According to HSE06 hybrid DFT, MgAg₂SnS₄ (#111) (biaxial ε∥ = -1%, (001) plane) has a lattice constant a of 5.606 Å, a lattice constant c of 6.085 Å, a density of 4.229 g/cm³, a mean distance to the nearest neighbour of 2.455 Å, a shortest distance from S to its first shell of neighbours of 2.410 Å and a longest distance from S to its first shell of neighbours of 2.567 Å.

According to r2SCAN meta-GGA, Ga_{Si} (site 4 of 4) in WSi₄C₅ (#160) (sublattice concentration 1/16) has a lattice constant a of 3.109 Å, a lattice constant c of 39.35 Å, a mean distance from the doped site to its 4 nearest neighbours of 2.012 Å and a change in volume per atom of 1.007 %.

According to r2SCAN+rVV10, TiMo2NbSe8 (Pmm2) has a lattice constant a of 3.383 Å, a lattice constant b of 12.88 Å, a lattice constant c of 5.897 Å, a density of 6.233 g/cm³, a mean distance to the nearest neighbour of 2.543 Å and a mean distance from Se to its 3 nearest neighbours of 2.559 Å.

At the r2SCAN meta-GGA level, AlGe19Si4 (P1) shows a lattice constant a of 7.943 Å, a lattice constant b of 7.950 Å and a lattice constant c of 10.57 Å.

At the r2SCAN meta-GGA level, LaInSi₂ (#164) shows a lattice constant a of 4.317 Å, a lattice constant c of 11.78 Å, a density of 5.412 g/cm³, a mean distance to the nearest neighbour of 2.728 Å and a mean distance from Si to its 3 nearest neighbours of 2.560 Å.

According to r2SCAN meta-GGA, Zr₅Sb₄ (#193) (biaxial ε∥ = -1%, (112̄0) plane) has a lattice constant a of 8.770 Å, a lattice constant c of 5.898 Å, a density of 7.899 g/cm³, a mean distance to the nearest neighbour of 2.902 Å, a shortest distance from Zr to its first shell of neighbours of 2.867 Å and a longest distance from Zr to its first shell of neighbours of 3.114 Å.

According to r2SCAN meta-GGA, In₃Ga₄AlSb₈ (#8) has a lattice constant a of 7.715 Å, a lattice constant b of 4.454 Å and a lattice constant c of 29.25 Å.

According to optB86b-vdW, Zr2SnC MAX phase (P63/mmc) has a lattice constant a of 3.365 Å and a lattice constant c of 14.578 Å. Experiment gives Zr2SnC (P63/mmc) a = 3.358 Å (powder).